Computed values

[r2SCAN] LaPtSb (space group P63/mmc): magnetic moment = 0.00 μ_B/atom
[r2SCAN+rVV10] Nb2Ba3O8 (space group Cm): crystal density = 5.42 g/cm^3, energy of cohesion = 6.51 eV per atom
[WC] ordered CrI2.5Cl0.5, 2D sheet (remark: doubtful): conduction band minimum below the vacuum level = 4.78 eV
[r2SCAN+U] Mo7V3Al2O18 (space group P1): energy gain of the FM state over the most stable alternative spin configuration = -166 meV per magnetic atom
[r2SCAN] CaBi2O4 (space group I4/mmm): conduction-band density of states effective mass = 0.35 m₀, minimum directional electron effective mass = 0.22 m₀, electron effective mass in the heaviest direction = 0.92 m₀, interband spacing to the next-higher band at the electron band edge = 3.34 eV, hole DOS mass = 2.54 m₀, hole effective mass in the lightest direction = 0.78 m₀
[r2SCAN] strontium iron niobate (Sr2FeNbO6) (space group C2/m): ΔE_f = -2.87 eV per atom
[PBEsol] Co, (0001) film, about 8 Å thick, with Ir for the outermost Co: electron work function = 5.53 eV
[r2SCAN+rVV10] Al2Sc2YN5 (space group R3m), C dopant on a N site (site 5 of 5), with 20% carbon: calculated highest occupied to lowest unoccupied eigenvalue gap = 0.000 eV
[r2SCAN+rVV10] actinium(III) fluoride (AcF3) (space group P6_3/mmc): ΔE_f = -4.61 eV per atom
[r2SCAN+rVV10] CuAgLu2Te4 (space group P-4): volume per atom = 27.3 Å³/atom
[HSE06@PBE] gallium monophosphide (GaP) (space group P6_3mc), keeping the GaAs lattice: calculated electronic band gap = 1.66 eV [observed: GaP (wurtzite, P63mc): band gap 2.13 eV (nanostructure, 4 K)]
[PBEsol] beta-trisilicon tetranitride, initial structure: P63/m: lowest zone-centre optic mode frequency (negative when imaginary) = 174.2 1/cm, direction-averaged lattice contribution to the thermal conductivity at 300 K = 157.8 W m⁻¹ K⁻¹, κ_lat ⊥ c at 300 K = 106.2 W m⁻¹ K⁻¹, c-axis κ_lat at 300 K = 261.0 W m⁻¹ K⁻¹, direction-averaged lattice contribution to the thermal conductivity at 300 K with every element isotopically pure = 164.8 W m⁻¹ K⁻¹ [observed: thermal conductivity 0.3 W/(cm K) (β, ceramic, 298 K, hot-pressed), thermal conductivity 69 W/(m K) (in the basal plane, 300 K), thermal conductivity 180 W/(m K) (along c, 300 K)]
[r2SCAN] MnCrBaAs2 (space group Cccm): crystal density = 5.73 g/cm^3, E_compound − E_competing phases = 7 meV/atom, energy of cohesion = 3.75 eV per atom, electronic density of states at the Fermi level N(E_F) = 0.41 per eV per atom
[r2SCAN+rVV10] RbGaBr4 (space group Pnma): crystal density = 3.77 g/cm^3, E_compound − E_competing phases = 11 meV/atom, energy of cohesion = 2.99 eV per atom
[PBEsol] HfSiC2 (space group P-4m2), uniaxially strained by -3% along [100]: lowest zone-centre optic mode frequency (negative when imaginary) = 198.7 1/cm
[r2SCAN] GaPd4NiGe2 (space group I4/mcm), NM calculation: volume per atom = 14.3 Å³/atom